Q: What does r²SCAN+rVV10 give for monoclinic TaNb₂Te₆ [C2/m]?
A: The partial DOS of Ta 5d states at E_F per eV and Ta atom is 0.56, the partial DOS of Nb 4d states at E_F per eV and Nb atom is 1.22, the partial DOS of Te 5s states at E_F per eV and Te atom is 0.011 and the partial DOS of Te 5p states at E_F per eV and Te atom is 0.22.

Task: estimate the r2SCAN meta-GGA result for MgMnTe4 [P21/c].
Answer: compression modulus 42 GPa

Task: estimate the r²SCAN+rVV10 result for triclinic Rh(O₂)F₄ [P1̄].
Answer: E_hull 47 meV per atom, cohesive energy (E_coh) 3.32 eV per atom and calculated density 3.60 g/cm³

Q: What does r2SCAN meta-GGA give for KBrO3 [R3m]?
A: The dominant Raman mode frequency is 800 cm⁻¹, the percentage of the total Raman spectral area in the strongest line is 48, the Raman scattering efficiency of the most intense mode is 420 ×10⁻⁹ per cm per sr, the summed Raman efficiency ΣS_i (all peaks) is 890 ×10⁻⁹ per cm per sr and the average electronic contribution to the dielectric constant is 2.76.

Task: estimate the r²SCAN+rVV10 result for monoclinic B₂Sb [C2/m] (no spin).
Answer: ΔH_f -0.01 eV per atom

Q: What does HSE06+SOC give for mobile electrons in monoclinic Li₄Sr₃Ge₂N₆ [C2/m]?
A: The S at carrier concentration 1e+18 cm⁻³ and T = 600 K is -522 μV/K, the S at carrier concentration 1e+19 cm⁻³ and T = 600 K is -332 μV/K, the S at carrier concentration 1e+20 cm⁻³ and T = 600 K is -189 μV/K and the S at carrier concentration 1e+21 cm⁻³ and T = 600 K is -73 μV/K.

Q: What does HSEsol give for orthorhombic GeAs₄O₁₂ [Pbcn]?
A: The total magnetic moment per atom is 0.00 μB/atom.

Task: estimate the DFT (PBEsol) result for Ru2CO [R3m].
Answer: minimum optical phonon frequency ω_min at the Γ point (imaginary modes negative) 162.1 cm⁻¹

Task: estimate the HSE06 hybrid DFT result for monoclinic Rb₃Nd₂TbS₆ [C2/m] (remark: 4f levels left out).
Answer: calculated electronic band gap 3.14 eV

Q: What does HSE06 hybrid DFT give for orthorhombic LaCo₂Zn₅ (010) [Immm] (7.2 Å film)?
A: The calculated electronic band gap is 0.00 eV.

Task: estimate the PET-OMat-S (machine-learned potential) result for tetragonal Hf₂NbGa₂ [P4/mbm].
Answer: C44 96.73 GPa, Poisson's ratio ν_H in the Hill approximation 0.276, isotropic aggregate V_P 4.612 km s⁻¹, isotropic aggregate V_S 2.566 km s⁻¹ and Debye temperature derived from elastic moduli 321.2 K

Task: estimate the rVV10 result for chromite (FeCr₂O₄).
Answer: isotropic shear modulus 55.8 GPa, Young's modulus of a randomly oriented polycrystal 152 GPa, Poisson coefficient ν in the isotropic approximation 0.359, C11 230 GPa, C12 154 GPa and C13 154 GPa
Experimentally, FeCr2O4 (Fd-3m) has a shear modulus of 104.9 GPa (chromite, spinel, single crystal, 298 K), a C11 of 322.5 GPa (chromite, single crystal, 298 K) and a C12 of 144 GPa (chromite, spinel, single crystal, 298 K).

Task: estimate the r2SCAN meta-GGA result for monoclinic MnIr₅ [Cm].
Answer: ρλ along the worst axis 17.0 ×10⁻¹⁶ Ω m²

Task: estimate the HSE06+SOC result for mobile electrons in hexagonal TlScS₂ [P6₃/mmc].
Answer: S at carrier concentration 1e+18 cm⁻³ and T = 300 K -632 μV/K, S at carrier concentration 1e+19 cm⁻³ and T = 300 K -435 μV/K, S at carrier concentration 1e+20 cm⁻³ and T = 300 K -249 μV/K and S at carrier concentration 1e+21 cm⁻³ and T = 300 K -86 μV/K

Task: estimate the r²SCAN+D3(BJ) result for a sheet of NbS2H [R3m] (4 layers).
Answer: cleavage energy 0.44 J/m²

Task: estimate the r2SCAN meta-GGA result for monoclinic Ca₄TbO(BO₃)₃ [Cm].
Answer: electron Fröhlich coupling constant 2.92, polaron binding energy for electrons 186 meV, e⁻ polaron eff. mass 1.2 m_e, Fröhlich α (holes) 6.43 and average longitudinal optical (LO) phonon energy 61 meV

Task: estimate the r2SCAN meta-GGA result for monoclinic Pd₅Si₃ [C2/c].
Answer: elastic constant C11 254 GPa, elastic constant C12 132 GPa, elastic constant C13 133 GPa, elastic constant C22 217 GPa, elastic constant C23 158 GPa and elastic constant C33 237 GPa

Q: What does r²SCAN+rVV10 give for trigonal La₂TeS₂ [P3̄m1]?
A: The mean onsite force constant of the lanthanum atoms is 116 N/m, the mean onsite force constant of the tellurium atoms is 64 N/m and the mean onsite force constant of the sulfur atoms is 103 N/m.

Q: What does r2SCAN meta-GGA give for Ag2CdGeSe3Te [Cm] (+1.6% biaxial strain in the (010) plane)?
A: The unit cell dimension a is 8.712 Å, the lattice constant b is 8.285 Å, the c-axis lattice parameter is 7.567 Å, the calculated density is 5.630 g/cm³, the ⟨d_NN⟩ is 2.526 Å and the minimum first-shell coordination distance d_min of Te is 2.616 Å.

Task: estimate the r2SCAN meta-GGA result for ScAg2Al [P63/mmc].
Answer: compression modulus 100 GPa

Task: estimate the r2SCAN meta-GGA result for a neutral missing Ga atom in monoclinic Ga₂Ti₇O₆ [C2/m] (Ga-rich).
Answer: unrelaxed formation energy E_f 2.95 eV

Q: What does MACE-MPA-0 (machine-learned potential) give for Sr2Zr3O8 [C2/m]?
A: The Debye temperature derived from elastic moduli is 375.3 K.

Task: estimate the r2SCAN meta-GGA result for orthorhombic Cd₂SnGeN₄ (210) [Pmn2₁].
Answer: surface formation energy 1.34 J/m²

Q: What does r2SCAN meta-GGA give for tetragonal In₅Ga₂P₇ [I4̄m2]?
A: The calculated density is 4.577 g/cm³, the ⟨d_NN⟩ is 2.483 Å, the unit cell dimension a is 4.077 Å, the c-axis lattice parameter is 40.62 Å and the average distance from the P site to its 4 nearest neighbors is 2.503 Å.

Q: What does r²SCAN+SOC give for cubic PtIn₂ [Fm3̄m]?
A: The density of electronic states g(E) within roughly 0.2 eV on either side of the Fermi level is 0.369 states/eV per atom and the avg. Fermi velocity v_F is 11.36 10⁵ m/s.

Q: What does PBEsol+U give for Ca2CuO2F2 [I4/mmm]?
A: The highest polar longitudinal optical phonon frequency is 659 cm⁻¹.

Q: What does r²SCAN+D3(BJ) give for rhombohedral TiS₂ [R3̄m] (at 3 GPa)?
A: The cell volume per atom is 19.4 Å3/atom.
Experiment gives TiS2 (C2/m) at ambient pressure a volume of 39.12 Å³/atom (diffraction).

Task: estimate the HSE06+BSE result for orthorhombic Li₅NCl₂ [Immm].
Answer: exciton binding energy (lowest direct state) 0.822 eV, lowest optically allowed excitonic transition energy 2.908 eV and refractive index at λ = 589 nm from the Bethe–Salpeter equation 2.110

Task: estimate the r²SCAN+rVV10 with HSE06 band edges result for N substituting for Se in orthorhombic BaAg₂SnSe₄ [I222] (in the growth that favours it most).
Answer: midgap formation energy 2.99 eV

Task: estimate the r²SCAN+rVV10 result for Hg2WBr8 [P-1].
Answer: calculated electronic band gap 0.52 eV

Task: estimate the r2SCAN meta-GGA result for hexagonal Sc₂TiAl₃ [P6₃/mmc].
Answer: principal component of the electric field gradient at the scandium site 3.08 ×10²¹ V/m², Sc-site field-gradient asymmetry parameter 0.01, Sc quadrupolar coupling constant C_Q (absolute value) 16.4 MHz, highest NQR transition frequency for Sc 3.52 MHz, principal component of the electric field gradient at the titanium site 1.83 ×10²¹ V/m² and Ti-site field-gradient asymmetry parameter 0.04

Q: What does r2SCAN meta-GGA give for orthorhombic Fe₃Pt₅ [Cmmm]?
A: The logarithmic volume derivative of the magnetic moment is 0.37 and the inverse volume compressibility is 229 GPa.